211 MAX phase AlCV2, (11-20) in-plane biaxial strain of -0.5% by HSE → computed electronic band gap 0.0 eV [experiment: unstrained AlCV2 (MAX phase, P63/mmc): band gap 0 eV (a metal, no gap)]
Se2Te (P2, #3) by r2SCAN+rVV10 → band gap pressure coefficient -138 meV/GPa, computed slope of Eg versus the natural logarithm of volume 2.25 eV, computed direct-gap volume deformation potential aV 3.55 eV, bulk modulus −V(∂P/∂V) 16.4 GPa
Al2In4La3 (C2/m, #12) by r²SCAN (remark: metallic, and in good metals electrons carry most of the heat) → Pugh's ratio B/G 1.61, longitudinal sound velocity 4.04 km/s, vt 2.35 km/s, mean sound speed 2.61 km/s, characteristic Debye temperature Θ 259 K, minimum lattice thermal conductivity κ_min 0.54 W/(m K)
Re (10-11) [P6_3/mmc]/MgTiO3 (01-12) [R-3] junction by r2SCAN+rVV10 → shortest distance across the interface 1.98 Å, interface dipole potential 1.26 eV
RbGd2CuTe4 (Cmcm) by r2SCAN+rVV10 → heat of formation -1.3 eV per atom
Al12IrY4 (Im-3m, #229) by r²SCAN → real part of the dielectric constant at a wavelength of 633 nm 2.8, absorptive part ε2 of the complex permittivity for 633 nm light 25
BiCa2CrO6 (Cmc2_1, #36) by r2SCAN+U → Cr spin moment magnitude (with SOC) 0.80 Bohr magnetons, net μ_spin (SOC) 1.00 μB per formula unit
Br2Ga (Pnna, #52) by r2SCAN+rVV10 → 4s orbital population per Ga atom (occupied states) 1.5, VBM-referenced center of mass of the occupied Ga 4s partial DOS -3.77 eV, 4p orbital population per Ga atom (occupied states) 1.2, 4p orbital population per Br atom (occupied states) 5.3, VBM-referenced center of mass of the occupied Br 4p partial DOS -1.91 eV
a-Se0.53As0.21In0.17Te0.09 by r2SCAN+rVV10 (remark: a learned potential made the glass) → density (d) 5.117 g/cm^3, E-modulus 24.8 GPa, average coordination number Z 3.03, mean bond distance 2.612 Å, energy of formation -0.238 eV per atom
Ta4Te2Tl (I4/mmm, #139) by r²SCAN → heat of formation -0.2 eV per atom
ordered Hf0.75Ti0.25Fe (P4/mmm, #123) by r²SCAN → d ln μ/d ln V of the magnetic moment μ 5.61, bulk modulus −V(∂P/∂V) 166 GPa
Nb5Cr (Cmmm), at 20 GPa by r²SCAN → maximum first-shell Cr–neighbour separation r_max 2.757 Å, volumetric change -8.924 %
BCoMo (Pnma, #62) by r²SCAN → ε2^inter(0.5 eV) 83, ε2^inter(0.75 eV) 54, ε2^inter(1 eV) 54, ε2^inter(1.25 eV) 46, ε2^inter(1.5 eV) 46, ε2^inter(2 eV) 35
InS2Sc (R-3m, #166), point defect In_{i} by r2SCAN with HSE06 band edges → 0–0 transition energy for hole capture starting from charge state -1 0.46 eV, reorganisation energy λ for hole capture by a centre of charge -1 0.30 eV, mean energy of the phonons coupled to hole capture by a centre of charge -1 15 meV, lower bound on the Huang–Rhys factor S for hole capture in charge state -1 20.7, classical energy barrier for hole capture by multiphonon emission at charge -1 0.02 eV
Ag2CaGe (Cmc2_1, #36) by r²SCAN → ε2^inter(3 eV) 12, ε2^inter(5 eV) 4.4
C8H5ClN4 (P-1, #2) by r2SCAN+rVV10 → hull distance 319 meV atom⁻¹, cohesive energy per atom 5.17 eV per atom, theoretical density 1.64 g/cm^3
Cu3GaPd4 (I4/mmm, #139) by PET-MAD-S 1.6 (machine-learned potential) → elastic modulus C44 84.75 GPa, Voigt-Reuss-Hill Poisson ratio ν_VRH 0.378, longitudinal sound speed in the polycrystalline material 4.259 km/s, vt (polycrystal) 1.888 km/s, elastic Debye temperature θD 266.8 K
C22H28K2O14 (P-1, #2) by r2SCAN+rVV10 → potassium electric field gradient (Vzz) 2.45 ×10²¹ V/m², potassium electric field gradient (EFG) asymmetry parameter 0.19, magnitude of CQ(K) 3.58 MHz, highest-frequency K NQR line 1.80 MHz
C17H13NOS2 (P-1, #2) by r2SCAN+rVV10 shifted to the HSE06 gap → computed blueshift of the absorption onset from the bandgap 0.14 eV, direct absorption onset at α = 10 μm⁻¹ 2.65 eV, direct contribution to the absorption coefficient at 589 nm 0.00 per μm, limiting efficiency of a 0.5-micrometre-thick solar cell based on the direct absorption spectrum 9.4 %
FeGe2LiO6 (C2/c, #15) by r2SCAN+U → computed lowest direct bandgap 2.98 eV
Ge3InIr4La2 (P-4m2, #115) by r²SCAN → spectral position of the reflectivity minimum 460 nm, dip reflectance 44 %
B6HgMg3O13 (R3m, #160) by r²SCAN → cell volume per atom 9 Å³/atom
stannite CdCu2GeS4 by GGA-PBEsol → cell volume per atom 19 Å³/atom [experiment: CdCu2GeS4 (Pmn21): volume 19.85 Å³/atom (diffraction)]
B2Co5SiTi2 (P4/mbm, #127) by r²SCAN → boron electric field gradient (Vzz) 0.05 ×10²¹ V/m², boron electric field gradient (EFG) asymmetry parameter 0.83, magnitude of CQ(B) 0.050 MHz, highest-frequency B NQR line 0.027 MHz
InAlTe3 (Cc) by a model fitted to full electron-phonon transport (PBEsol, on bands fitted to HSE06's, with spin-orbit coupling) → optimal orientation-averaged p-type S²σ from a model fitted to full e-ph matrix elements 6.0 μW/(cm K²), maximum n-type power factor (direction-averaged, from a model fitted to full matrix elements) 11 μW/(cm K²)
MoNbTa (Imma, #74) by HSE (remark: doubtful: it includes the strain energy of another functional's geometry) → heat of formation 0.0 eV per atom
MoPt4Rh4 (P1, #1) by r²SCAN → maximum ρλ over the transport axes 11.8 ×10⁻¹⁶ Ω m²
CuGaSSe (Cc, #9), for T = 600 K by r²SCAN → κ_lat 3.4 W/(m K), κL (isotopically pure) 3.4 W/(m K), lattice thermal conductivity at a grain size of 100 nm 1.9 W/(m K), phonon thermal diffusivity Dph 1.7 mm²/s, constant-volume heat capacity 2.02 MJ/(m³ K), heat-capacity-weighted relative anharmonic linewidth (% of phonon frequency) 5.4
HHoOS (P2_1/m, #11) by r²SCAN → cell volume per atom 15 Å³/atom
CaMg7 (Fm-3m, #225) by r²SCAN → L* value 95, a* value 0.00, CIELAB yellow-blue coordinate b* 4, chroma C* 4
FePd4Au3 (P4/mmm) by r²SCAN → plasma frequency 5.10 eV, root-mean-square Fermi velocity 7.11 ×10⁵ m/s, λ × ρ0 15.6 ×10⁻¹⁶ Ω m², minimum unscreened plasma frequency 4.92 eV, plasma frequency along the direction where it is highest 5.19 eV, electrical resistivity times electron mean free path (ρ·λ) for transport along the best axis 14.4 ×10⁻¹⁶ Ω m²
FeP8Ru (C2, #5) by HSE → computed lowest direct bandgap 2.01 eV